Simulation summary

amorphous Bi50Si50 oxide by r2SCAN with HSE06's shift (remark: a learned potential made the glass) -> calculated Tauc optical gap 3.882 eV, refractive index at a wavelength of 633 nm 1.947
Sr2CaAl [P4/mmm] by DFT (PBEsol) -> C13 16.07 GPa, C33 26.28 GPa, C44 18.49 GPa, direction-averaged ωp 3.125 eV, ωp (basal plane) 3.164 eV, Drude plasma energy ħω_p along the c axis 3.047 eV
SrPdPt2Ge2 [P-3m1] by r2SCAN meta-GGA -> G 37.8 GPa, Young's modulus (Y) 101 GPa, Poisson's ratio (μ) 0.34, density 10.4 g/cm³, K 96.2 GPa, Ranganathan–Ostoja-Starzewski anisotropy index 2.0
AgInAt4 [I-4] by r2SCAN meta-GGA -> formation enthalpy -0.67 eV per atom
CF-type CaAl2O4, at T = 300 K by r2SCAN meta-GGA -> median group velocity of heat-carrying phonons along the direction of highest thermal conductivity 3.4 km s⁻¹, median relaxation time of heat-carrying phonons along the highest-κ direction 2.9 ps
ZnRuSbO6 [P42nm] by r2SCAN meta-GGA -> occupation n_3d per Zn atom 9.9, VBM-referenced center of mass of the occupied Zn 3d partial DOS -4.40 eV, occupation n_4d per Ru atom 5.5, VBM-referenced center of mass of the occupied Ru 4d partial DOS -4.13 eV, occupation n_5s per Sb atom 0.7, VBM-referenced center of mass of the occupied Sb 5s partial DOS -8.65 eV
Sn7Ge6Pb2Si [Pm] by DFT (PBEsol) -> mean density of states in a window of roughly ±0.4 eV centred on EF 0.125 states/eV per atom, mixing enthalpy with respect to Pm Sn7Ge6Si3 and Pm Sn7Ge6Pb3 10.58 meV/atom
Ta3Te4(0001) slab [P63/m], 8.9-Å-thick slab by HISS -> calculated band gap Eg 0.00 eV
LiMn(AsO4)(CO3) [P21] by r2SCAN+U -> closest C–O contact distance 1.22 angstrom, closest As–O contact distance 1.67 angstrom, closest Mn–O contact distance 1.86 angstrom, closest Li–O contact distance 1.91 angstrom
MgBeTe2 [P-4m2], hole transport by r2SCAN+SOC -> thermopower at room temperature for a doping level of 1e+18 cm⁻³ 406 uV/K, thermopower at room temperature for a doping level of 1e+19 cm⁻³ 223 uV/K, thermopower at room temperature for a doping level of 1e+20 cm⁻³ 110 uV/K, thermopower at room temperature for a doping level of 1e+21 cm⁻³ 45 uV/K
GdGaF6 [R-3] by HSE06 hybrid DFT -> calculated minimum vertical gap between the valence and conduction bands 9.11 eV
La6Ti2O5S8 [P21/m] by r2SCAN meta-GGA (remark: has imaginary modes) -> clamped-ion dielectric permittivity ε(∞) 6.63, refr. index 2.58, Δn 0.042, sub-gap reflectivity R 0.194, electronic contribution to the polarizability 65.3 Å³ per formula unit, highest polar LO phonon frequency 720 1/cm
La6RuTe5 [C2/m] by r2SCAN+rVV10 -> K0 50 GPa
Tl2CdUS4 [P2/m] by r2SCAN+rVV10 -> electron DOS mass mde 1.7 m₀, 300 K effective density of conduction-band states NC 5.8e+19 cm^-3, splitting between the lowest CB and the next like-spin CB 0.02 eV, exchange splitting between the conduction band minima of the two spin channels 0.43 eV, effective mass of holes 2.0 m₀, DOS effective mass m*_DOS (holes) 3.4 m₀
BaAt3 [P21/m] by r2SCAN+rVV10 -> PDOS(EF) of barium 5d orbitals per eV per atom of Ba 0.008, PDOS(EF) of astatine 6p orbitals per eV per atom of At 0.14
ZnTe by PBEsol+D3(BJ) -> average electron effective mass 0.09 m₀ [expt.: electron mass = 0.13 m_e]